First-principles data

MgLaCuAu in R3m; WC; atomic volume 21.6 Å3/atom
AgUBr$_5$ in C2/c; r²SCAN+rVV10; atomic volume 32.2 Å3/atom
TaTi2Se6 in C2/m, -1.2% biaxial strain in the (001) plane; HSE06+D3(BJ); atomic volume 20.6 Å3/atom
manganese tungstate in P-1; HISS (remark: not the ground state); atomic volume 11.5 Å3/atom [observed: MnWO4 (P2/c): volume = 11.53 Å³/atom (diffraction)]
β-O in R-3m; LDA; atomic volume 15.1 Å3/atom
Ba$_2$AcSbO$_6$ in R-3; r²SCAN; atomic volume 16.8 Å3/atom
Zr$_8$Rh$_2$FeNi in P422, 1/1 SL; PET-OMat-S (machine-learned potential); atomic volume 19.4 Å3/atom
C$_6$Br$_4$O$_6$Ru$_2$ in C2/m, under 8 GPa pressure; HSE06+D3; atomic volume 15.3 Å3/atom
Ca$_2$RhPd$_3$As$_4$ in P-4m2; r²SCAN; atomic volume 18.8 Å3/atom
SrPtSi$_2$Ge in I4mm; PBEsol; atomic volume 18.9 Å3/atom
NaBiS$_2$ in I4$_1$/amd, +0.5% strain applied along the [110] axis; r²SCAN; atomic volume 23.3 Å3/atom
Mg$_2$RhAl$_3$ in R-3m; LAK; atomic volume 16.8 Å3/atom
Sr$_3$UN$_4$ in P2/c; r²SCAN; atomic volume 17.2 Å3/atom
Hf$_3$GeC$_2$ in P6$_3$/mmc; r²SCAN; atomic volume 14.7 Å3/atom
Sn$_2$TiS$_3$Se$_3$ in P3m1; r²SCAN+rVV10; atomic volume 23.5 Å3/atom
CaMgZnWO$_6$ in R3; PET-OMAD-S (machine-learned potential); atomic volume 11.5 Å3/atom